First-principles data

We ran r²SCAN+D3(BJ) on GeSiC2 [P-4m2] (-1.2% biaxial strain in the (001) plane) and found that its atomic volume is 10.8 Å³ per atom.

When tetragonal ordered Ga2Si0.5Ge0.5Se [I-4, no. 82] is calculated with r2SCAN, the atomic volume is 23.4 Å³ per atom.

When monoclinic AgRbSb2S4 [C2, no. 5] is calculated with HSE06, the atomic volume is 31.9 Å³ per atom.

We ran BEEF-vdW on tetragonal Al2BeTe4 [I-4, no. 82] and found that its atomic volume is 29.8 Å³ per atom.

We ran r2SCAN on rhombohedral Sn2Au15Sr2 [R-3m, no. 166] and found that its atomic volume is 20.6 Å³ per atom.

We ran PBEsol on rhombohedral AlCu3Ni3Ir [R3m, no. 160] and found that its atomic volume is 11.6 Å³ per atom.

When tetragonal RhAu3Hf2 [P4mm, no. 99] is calculated with OFR2, the atomic volume is 17.4 Å³ per atom.

When Y4CoGa12 [Im-3m] is calculated with r2SCAN, the atomic volume is 18.2 Å³ per atom.

When Ge3SiO8 [I-42m] is calculated with r2SCAN, the atomic volume is 11.5 Å³ per atom.

When tetragonal Sr2Ca2AsBiO [I4mm, no. 107] is calculated with PBEsol+D3(BJ), the atomic volume is 25.0 Å³ per atom.

We ran r²SCAN+rVV10 on tetragonal C24H20O4PRe [I-4, no. 82] and found that its atomic volume is 10.2 Å³ per atom.

When orthorhombic PdCo2IrSi4 [Pmmm, no. 47] is calculated with PET-OMat-S (machine-learned potential), the atomic volume is 12.5 Å³ per atom.

When orthorhombic gallium(III) sulfide [Imm2, no. 44] (no spin) is calculated with r²SCAN+rVV10, the atomic volume is 21.4 Å³ per atom. Measurements on Ga2S3 (Cc) find a volume of 21.34 Å³/atom (294 K, diffraction).

We ran r2SCAN on tetragonal Sn2Ni9Hf [P4/mmm, no. 123] and found that its atomic volume is 12.6 Å³ per atom.

When monoclinic SrICl [P21/m, no. 11] is calculated with r²SCAN+rVV10, the atomic volume is 37.0 Å³ per atom.

When hexagonal ZnCu6Ge [P-6m2, no. 187] is calculated with r2SCAN, the atomic volume is 12.1 Å³ per atom.

We ran r²SCAN+U on orthorhombic VTiMg14O16 [Pmmm, no. 47] and found that its atomic volume is 9.5 Å³ per atom.

We ran r²SCAN+rVV10 on Ga2ZrCl6 [P21/c] and found that its atomic volume is 26.5 Å³ per atom.

When SrAuAs [P-6m2] is calculated with HSE06, the atomic volume is 25.1 Å³ per atom.

When trigonal MoNb2ZrS8 [P3m1, no. 156] is calculated with optPBE-vdW (remark: doubtful), the atomic volume is 20.7 Å³ per atom.

When tetragonal Al4MgRh5 [P4/mmm, no. 123] is calculated with PBEsol, the atomic volume is 13.4 Å³ per atom.

When trigonal HgTlKF6 [P312, no. 149] is calculated with r2SCAN, the atomic volume is 18.6 Å³ per atom.

We ran r2SCAN on rhombohedral Pu3MnNa3S8 [R-3m, no. 166] and found that its atomic volume is 23.9 Å³ per atom.

When rhombohedral PtNiO3 [R-3, no. 148] is calculated with r²SCAN+U, the atomic volume is 10.6 Å³ per atom.

We ran r2SCAN on triclinic RbAg2C2O6 [P-1, no. 2] and found that its atomic volume is 15.6 Å³ per atom.

We ran r2SCAN on tetragonal Fe3V5 [P4/mmm, no. 123] and found that its atomic volume is 12.8 Å³ per atom.

When rock salt indium phosphide [Fm-3m, no. 225] (+2.4% uniaxial strain along [110]) is calculated with PBEsol, the atomic volume is 20.4 Å³ per atom. Experimentally, unstrained InP (F-43m) has a volume of 25.27 Å³/atom (diffraction).

When monoclinic VAtO5 [Cc, no. 9] is calculated with r²SCAN+rVV10, the atomic volume is 13.4 Å³ per atom.

When tetragonal Ga3Co2Mn [P4/mmm, no. 123] (at 8 GPa) is calculated with PBEsol, the atomic volume is 11.4 Å³ per atom.

We ran GFN1-xTB (tight binding) on tetragonal ordered Ge0.75Si0.25 [P-4m2, no. 115] and found that its atomic volume is 23.7 Å³ per atom.

When monoclinic Nb2Pb2O7 [C2/m, no. 12] is calculated with optPBE-vdW (remark: doubtful: it relaxed to a cell whose proportions differ from the given one's by over 8%), the atomic volume is 16.7 Å³ per atom.

We ran r2SCAN on FeCuAl [P4/nmm] and found that its atomic volume is 12.3 Å³ per atom.